When Mg incorporated on the Na sublattice in NaZnP (P4/nmm) (in the growth limit that most favours this defect) is calculated with r²SCAN with HSE06 band edges, the formation energy with Fermi level at valence band top (charge +1) is 0.15 eV and the formation energy with Fermi level at valence band top (charge 0) is 1.90 eV.
When Mg2HgSe2Te (Cmc21) is calculated with HSE06 hybrid DFT, the theoretical smallest direct gap is 2.171 eV and the hole mass (harmonic mean over directions) is 0.435 m_e.
We ran r2SCAN meta-GGA on TaPt3 (P6_3/mmc) and found that its energy of formation is -0.74 eV/atom.
We ran r²SCAN+U+rVV10 on Cs3RbV2Br9 (C2/m) and found that its net moment is 0.00 μB/atom.
When Mn2GeSe4 (I-42m) (-2.4% uniaxial strain along [001], other dimensions held) is calculated with DFT-LDA, the largest spin moment on one atom is 3.650 μB, the magnetocrystalline anisotropy (positive for an easy axis) is -0.128 meV/atom, the magnetocrystalline anisotropy per volume (positive for an easy axis) is -0.878 MJ/m³ and the orbital moment of the most magnetic element is 0.024 μB.
When Sr2InPbP (P2_1/m) is calculated with r²SCAN+rVV10, the colour CIELAB (L*) is 74, the colour CIELAB (a*) is -3, the colour CIELAB (b*) is 5 and the colour CIELAB (C*) is 6.
We ran r2SCAN meta-GGA on V9Cu (Cmmm) and found that its nearest neighbours (Cu–Cu) is 2.50 Å and its nearest neighbours (V–V) is 2.50 Å.
We ran Boltzmann equation in r²SCAN, with Be's mass set to 65.4 on ZnBeO2 (I-42d) (temperature: 300, mass of: Be, mass: 65.4) and found that its share of the lattice thermal conductivity that is tunnelling between modes at 300 K by the Boltzmann equation in r2SCAN, with one element's mass changed is 1.35 %, its share of the heat-carrying phonons' scattering that is by four-phonon collisions at 300 K by the Boltzmann equation in r2SCAN, with one element's mass changed is 4.4 %, its free path beyond which half of the heat is carried at 300 K by the Boltzmann equation in r2SCAN, with one element's mass changed is 131.0 nm, its lattice thermal conductivity along a at 300 K by the Boltzmann equation in r2SCAN, with one element's mass changed is 31.52 W/(m K), its lattice thermal conductivity along b at 300 K by the Boltzmann equation in r2SCAN, with one element's mass changed is 31.52 W/(m K) and its lattice thermal conductivity along c at 300 K by the Boltzmann equation in r2SCAN, with one element's mass changed is 25.98 W/(m K).
We ran r²SCAN+rVV10 with HSE06 band edges on interstitial H in Ag2In2Se3S (C2) (in the growth that favours it most) and found that its formation energy with Fermi level at valence band top (charge +1) is 0.51 eV, its formation energy with Fermi level at valence band top (charge 0) is 1.66 eV and its formation energy with Fermi level at valence band top (charge -1) is 3.14 eV.
When Cu2ZrSe2S (C2/m) is calculated with r2SCAN meta-GGA, the elastic constant (C46) is 2.0 GPa.
When Cu2NiF6 (C2/c) is calculated with r²SCAN+U, the net moment is 0.00 μB/atom.
We ran r2SCAN meta-GGA on ZrOS (Pnma) and found that its bulk modulus is 105 GPa.
When HfTaCN (R-3m) is calculated with r2SCAN meta-GGA, the ratio of the second-greatest to the greatest of the three principal plasma energies is 1, the share of sunlight that a flat surface absorbs is 22 %, the transmittance of daylight through a film 10 nm thick is 59 %, the plasmonic quality −ε1/ε2 at 532 nm is 1.94, the reflectance at 532 nm is 72 % and the contrast of the reflectance between polarisations at 532 nm is 6 points.
When the (0 1 0) face of La2PdIn2 (C2/m) (4.0 Å slab) is calculated with DFT (PBEsol), the surface energy is 1.00 J/m2.
We ran r2SCAN meta-GGA on UCo2Ge2 (I4/mmm) and found that its bulk modulus is 134 GPa.
When ordered Ge0.75Si0.25 (P-4m2) is calculated with r2SCAN meta-GGA, the shear modulus is 60 GPa and the Young's modulus is 142 GPa.
When wolframite-type MnMoO4 (P2/c) (-2.25% biaxial strain in the (001) plane) is calculated with SCAN, the net moment is 0.83 μB/atom.
We ran r2SCAN meta-GGA on cubic Yb2Ge2O7 and found that its mean Bader charge (Yb) is 2.16 e, its mean Bader charge (Ge) is 2.56 e and its mean Bader charge (O) is -1.35 e.
When YZrAu (P21/m) is calculated with r2SCAN meta-GGA, the sizes of spin moments (with spin-orbit coupling, Zr) is 0.25 μB and the net spin moment (with spin-orbit coupling) is 0.36 μB per formula unit.
When the (0001) face of CaCdSn (P-62m) (outermost layer Ca3Sn, subsurface Cd3Sn2 and, on the other side, outermost layer Cd3Sn2, subsurface Ca3Sn) is calculated with r2SCAN meta-GGA, the mean surface energy is 0.98 J/m² and the mean tensile surface stress averaged over directions is 0.0 N/m.
We ran r2SCAN meta-GGA on CaSc4O6 (Cmcm) and found that its shear modulus is 82.9 GPa and its Young's modulus is 213 GPa.
We ran r²SCAN+rVV10 on C6H17BClN (P2_1) and found that its electron mass (at 8° from c) is 0.78 m_e, its electron mass (along b) is 1.3 m_e and its electron mass (at 8° from the normal to the bc plane) is 1.7 m_e.
When Ba3Sc2ZrS5O4 (P1) is calculated with MS-PBEl (remark: doubtful: it includes the strain energy of another functional's geometry), the energy of mixing from Ba3Sc2ZrO9 and Ba3Sc2ZrS9 in the P-3m1 structure is -131.8 meV/atom.
When β-CoGa (+2% equibiaxial strain in (111)) is calculated with r²SCAN-L, the volume is 11.9 Å³/atom. In experiments on unstrained CoGa (Pm-3m), the volume is 11.92 Å³/atom (diffraction).
We ran r²SCAN+U on CaCr2O4 (Pmmn) and found that its hole mass (along a) is 4.4 m_e and its hole mass (along c) is 22 m_e.
We ran r²SCAN+rVV10 on SrZnAsBr (R-3m) and found that its nearest neighbours (Zn–As) is 2.56 Å and its nearest neighbours (Sr–Br) is 3.00 Å.
When the (1 1 0) face of Cs3TeF (Pm-3m) is calculated with r²SCAN+rVV10 (remark: may be polar), the surface energy is 0.68 J/m2.
When Hf2Ti3MoN6 (P-3m1) is calculated with DFT-LDA (remark: doubtful: it includes the strain energy of another functional's geometry), the energy of formation is -1.88 eV/atom.
When SrLaPt8B2 (P6/mmm) is calculated with r2SCAN meta-GGA, the bulk modulus is 185 GPa.
When Ca2MgFeSi4O12 (C2) is calculated with r²SCAN+U, the mean Bader basin volume (Ca) is 11.7 Å³, the mean Bader basin volume (Mg) is 4.6 Å³, the mean Bader basin volume (Fe) is 9.2 Å³, the mean Bader basin volume (Si) is 2.8 Å³ and the mean Bader basin volume (O) is 14.6 Å³.
When the 119Sn Mössbauer spectrum of ZrSnTe3 (Pnma) is calculated with r²SCAN+rVV10, the isomer shift against CaSnO3 or SnO2 (Sn) is 3.26 mm/s, the quadrupole splitting (Sn) is 0.64 mm/s, the field gradient Vzz (Sn) is -7.18 ×10²¹ V/m² and the field gradient's asymmetry (Sn) is 0.67.
When NaV2O4 (C2/c) is calculated with r²SCAN+U, the mean Bader basin volume (Na) is 9.0 Å³, the mean Bader basin volume (V) is 7.3 Å³ and the mean Bader basin volume (O) is 14.7 Å³.